Computed values

| crystal | symmetry | system | functional | remark | result | measured |
|---|---|---|---|---|---|---|
| BaGe(SO4)2 | R-3m | - | r²SCAN | - | Eg (r2SCAN, no SOC) 4.27 eV | - |
| tetragonal Ni2Si2Zr | I4/mmm | uniaxial [001] strain of +0.75% | HSE | - | atomic volume 13.5 Å^3/atom | unstrained Ni2Si2Zr (I4/mmm): volume = 13.61 Å³/atom (diffraction) |
| hexagonal CaNi3Se4 | P-6m2 | - | r²SCAN | - | net magnetization 0.00 Bohr magnetons per atom | - |
| tetragonal Pt4RuSc5 | P4/mmm | - | r²SCAN | - | ε″ (interband, 0.5 eV) 58; ε″ (interband, 0.75 eV) 39; ε″ (interband, 1 eV) 22; ε″ (interband, 1.25 eV) 18; ε″ (interband, 1.5 eV) 13; ε″ (interband, 2 eV) 7.9 | - |
| film of WTe2 (001) [Pmn2_1] on GdVO4 (100) [I4_1/amd] | - | - | r2SCAN+rVV10 with HSE06 band edges | this method failed a lab check: a barrier's change between two metals on one substrate; 4f levels left out | electron Schottky barrier 0.86 eV; hole Schottky barrier 3.60 eV | - |
| MgGeN2 | Cm | at 600 K | r²SCAN | - | 50% thermal conductivity accumulation frequency 110 cm⁻¹; 90% thermal conductivity accumulation frequency 253 cm⁻¹ | - |
| chalcopyrite copper gallium ditelluride(110) surface | I-42d | outermost layer CuGaTe2, subsurface CuGaTe2, from the bulk band edges | HSE | - | VBM depth below vacuum 5.14 eV | - |
| trigonal AmO8P2Rb3 | P-3m1 | - | r²SCAN | - | energy above the hull (EAH) 0.0 meV/atom; cohesive energy (E_coh) 5.08 eV/atom; density 4.84 g cm⁻³; ΔHf (incl. SOC) -2.662 eV/atom | - |